Calculated properties

| formula | symmetry | method | result | expt. |
|---|---|---|---|---|
| Mg2PdH4 | C2/c | hybrid DFT (HSE06) | theoretical least direct gap 2.84 eV; theoretical band gap with spin-orbit coupling 2.45 eV | - |
| SrI2·2H2O | C2/c | DFT (r2SCAN) | theoretical least direct gap 4.09 eV; theoretical band gap with spin-orbit coupling 3.84 eV | - |
| FeH10P4O16 | P-1 | hybrid DFT (HSE06) | theoretical least direct gap 4.42 eV | - |
| 2H delafossite CrCuO2 | - | r2SCAN+U | theoretical least direct gap 2.23 eV | CrCuO2 (R-3m): smallest direct gap 3.24 eV (powder, 295 K, diffuse reflectance) |
| B2O3 | P212121 | HSE06+D3 | theoretical least direct gap 8.11 eV; density 1.85 g/cm³; energy above competing phases 65 meV/atom | B2O3 (amorphous): density 1.844 g/cm³ (298 K, glass, 18-25 C) |
| 6H-perovskite Ir2BiBa3O9 | - | hybrid DFT (HSE06) | theoretical least direct gap 0.90 eV | - |
| agricolaite (K4UO11C3) | - | hybrid DFT (HSE06) | theoretical least direct gap 4.40 eV; density 3.42 g/cm³; energy above competing phases -73 meV/atom | density 3.531 g/cm³ (agricolaite, calculated from X-ray cell, X-ray density) |
| Cu2Li14S9 | P-3 | hybrid DFT (HSE06) | theoretical least direct gap 0.79 eV | - |